Calculated properties

[HSE06 with r2SCAN's spin-orbit shift] InSe/HfS2 heterobilayer: calculated bandgap of HfS2 = 2.01 eV, calculated bandgap of InSe = 2.39 eV
[r2SCAN shifted to the HSE06 gap] NaMgAs (space group P4/nmm, No. 129): calculated absorption onset energy minus bandgap = 0.05 eV, direct absorption edge (α = 10 μm⁻¹) = 2.97 eV, absorption coefficient at 589 nm from direct transitions = 2.8 per μm, ideal solar cell efficiency for a 0.5 μm thick absorber with direct absorption only = 25.1 %
[r2SCAN shifted to the HSE06 gap+SOC] Bi6ZnO4(AsO4)4 (space group P1): direct absorption edge (α = 1 μm⁻¹) = 4.28 eV, calculated absorption onset energy minus bandgap = 0.09 eV, direct absorption edge (α = 10 μm⁻¹) = 4.54 eV, absorption coefficient at 589 nm from direct transitions = 0.00 per μm, ideal solar cell efficiency for a 0.5 μm thick absorber with direct absorption only = 0.0 %
[r2SCAN+rVV10] Ge5P6Se5 (space group Pm): bulk modulus K = 28 GPa
[r2SCAN+rVV10 with HSE06 band edges] InAsS3 (space group Cmc2_1, No. 36), As monovacancy (VAs), in the growth regime where the defect forms most readily (remark: further charges may be stable): defect formation energy ΔHD,q (q = +1, EF = EV) = 0.65 eV, defect formation energy ΔHD,q (q = -1, EF = EV) = 1.70 eV, defect formation energy ΔHD,q (q = -3, EF = EV) = 2.66 eV
[r2SCAN meta-GGA] Nd3Ni6Si2 (space group Im-3m, No. 229): zz component of the Ni electric-field-gradient tensor in its principal axis system = 1.35 ×10²¹ V/m², ηQ(Ni) = 0.35, Ni quadrupolar coupling magnitude = 5.29 MHz, highest nuclear quadrupole resonance frequency of nickel = 2.69 MHz, zz component of the Si electric-field-gradient tensor in its principal axis system = -1.73 ×10²¹ V/m², ηQ(Si) = 0.00
[MACE-MPA-0+D3(BJ) (machine-learned potential)] BeZnI3Br (space group P1, No. 1): volume per atom = 33.8 Å^3/atom
[r2SCAN+rVV10] Ge5Te4Se (space group I4/mmm, No. 139): calculated density = 6.24 g cm⁻³, energy relative to the most stable decomposition products = 70 meV/atom, atomization energy per atom = 3.34 eV/atom
[r2SCAN+rVV10] ZnIn2SnO6 (space group Pcca, No. 54): calculated density = 6.90 g cm⁻³
[r2SCAN meta-GGA] AuP (space group Imma, No. 74), for T = 600 K: grain-interior phonon thermal conductivity parallel to a at 100 nm grain size = 4.4 W/(m·K), κL along b in a single 100 nm grain = 5.8 W/(m·K), single-grain lattice thermal conductivity κl (c axis, 100 nm grain) = 1.9 W/(m·K)
[SevenNet-0 (machine-learned potential)] Mg4SSeTe2 (space group Cm, No. 8): lowest q = 0 optical phonon frequency ν_opt (minus sign if imaginary) = 52.35 cm⁻¹
[r2SCAN meta-GGA] Mg5Pt6Cu (space group Immm, No. 71): zz component of the Cu electric-field-gradient tensor in its principal axis system = -1.49 ×10²¹ V/m², ηQ(Cu) = 0.00, Cu quadrupolar coupling magnitude = 7.95 MHz, highest nuclear quadrupole resonance frequency of copper = 3.98 MHz
[r2SCAN+rVV10] cubic antiperovskite La3AlN: R at λ = 450 nm = 54 %, R at λ = 550 nm = 52 %, R at λ = 633 nm = 63 %, R at λ = 650 nm = 63 %
[r2SCAN+SOC] CdBeSe2 (space group Cm, No. 8), conduction-band electrons: thermopower S with 1e+18 carriers/cm³ at 900 K = -425 μV/K, thermopower S with 1e+19 carriers/cm³ at 900 K = -234 μV/K, thermopower S with 1e+20 carriers/cm³ at 900 K = -87 μV/K
[PBE+U] ErFeO3 (space group Pnma): high-frequency relative permittivity = 6.24
[r2SCAN meta-GGA] Mo3B2 (space group P4/mbm): Drude plasma frequency = 5.75 eV, rms electron group velocity at EF = 5.59 ×10⁵ m/s, ρ·λ = 8.96 ×10⁻¹⁶ Ω m², plasma frequency along the direction where it is lowest = 5.11 eV, Drude plasma energy (maximum over directions) = 6.04 eV, product of bulk resistivity and mean free path (ρ0λ) along the optimal axis = 8.41 ×10⁻¹⁶ Ω m²
[r2SCAN meta-GGA] BaAlSn (space group P-6m2, No. 187): occupation n_5p per Sn atom = 3.4, DOS-weighted average of E − EF over occupied Sn 5p states = -2.62 eV
[r2SCAN meta-GGA] Mo2Ru4CuAl (space group R-3m, No. 166), neutral Mo-on-Ru antisite (MoRu) (8-fold site), 32-atom simulation cell: mean radial displacement of the defect's first coordination shell (positive outward) = 0.009 Å, displacement d_max of the most displaced host atom = 0.021 Å
[r2SCAN+rVV10] Ag(111)/Ta-terminated tungsten carbide-structured TaN(10−12): interfacial cleavage energy = 2.69 J m-2, work of adhesion Wad (at most 2γ_metal) = 2.48 J m-2, contact angle = 0 deg, interface spacing = 2.16 Å
[DD-RSH-CAM] Ba3NF3 (space group P2_1/m, No. 11), N monovacancy (VN) (remark: further charges may be stable): transition level ε(+3/+2) measured from the VBM = 0.77 eV, transition level ε(+3/+2) measured down from the CBM = 2.70 eV, transition level ε(+2/+1) measured from the VBM = 2.17 eV, transition level ε(+2/+1) measured down from the CBM = 1.30 eV
[HSE06 hybrid DFT] BaGeOF4 (space group Pbcm, No. 57), Al incorporated on the Ge sublattice (AlGe) (remark: further charges may be stable): transition level ε(0/-1) measured from the VBM = 1.21 eV, transition level ε(0/-1) measured down from the CBM = 5.07 eV
[DFT (PBEsol)] InGa4P2As3 (space group Imm2, No. 44), -3% uniaxial strain parallel to [010]: orientationally averaged effective hole mass (harmonic average) = 0.289 m_0, energy relative to the unstrained structure = 7.715 meV/atom, uniaxial stress σ (positive in tension) = -3.625 GPa
[PBEsol+DMFT] Fe2Co2Pd3 (space group R3m, No. 160): long-time d-shell moment in the paramagnet (maximum over sites) = 2.540 μB, largest instantaneous d-electron local moment = 2.791 μB
[r2SCAN meta-GGA] Sr5(O2)(PO4)3 (space group P6_3/m, No. 176): calculated density = 4.16 g cm⁻³
[DFT (PBE)] spinel ZnFe2O4: G_iso = 57.5 GPa, polycrystalline Young's modulus E = 153 GPa, ν_iso = 0.334, elastic modulus C11 = 206 GPa, elastic modulus C12 = 129 GPa, elastic modulus C13 = 129 GPa; vs measured: shear modulus = 62.5 GPa (single crystal, Hill average of ultrasonic elastic constants of Watanabe et al.), C11 = 250.5 GPa (ultrasonic phase comparison), C12 = 148.4 GPa (ultrasonic phase comparison)
[r2SCAN meta-GGA] MgZnSi2O6 (space group P3m1), on the lattice of CdZnSi2O6: mean nearest-neighbour distance = 1.811 Å, average distance from the Mg site to its 6 nearest neighbors = 2.168 Å
[r2SCAN meta-GGA] Sc2S3 (space group R-3, No. 148), for T = 600 K: 50% thermal conductivity accumulation frequency = 66 cm⁻¹, 90% thermal conductivity accumulation frequency = 171 cm⁻¹
[BLYP] Cu2ZnHfS4 (space group P-42m): volume per atom = 21.4 Å^3/atom
[r2SCAN with HSE06 band edges] diamond(110) with a Zr2Pd overlayer (remark: this method failed its lab check): electron Schottky barrier = 4.31 eV, hole Schottky barrier = 0.99 eV
[PBE0] baddeleyite-type HfO2, pair made of Ca incorporated on the Hf sublattice and interstitial F (Ca_Hf–F_i) (remark: Ca_Hf–F_i can rearrange into a lower defect; F_i can rearrange into a lower defect): binding energy Eb ((Ca_Hf–F_i)⁻³ from Ca_Hf⁻² + F_i⁻¹, energy cost of separating the pair) = 0.12 eV
[r2SCAN+rVV10] Pt(110) contact to phosphorene monolayer (remark: the sheet didn't stay whole): work of adhesion W_adh for rigid separation = 3.851 J m-2, interface distance d = 1.833 Å, work function Φ of the contact = 5.406 eV, shift of the vacuum level caused by the 2D overlayer = -0.765 eV
[r2SCAN shifted to the HSE06 gap] Li3Nd2YSe6 (space group C2/m, No. 12): n∞ = 2.48, high-frequency relative permittivity = 6.15, refractive index at 589 nm = 2.67, long-wavelength Δn = 0.105, birefringence (λ = 589 nm) = 0.140, direct absorption edge (α = 1 μm⁻¹) = 3.24 eV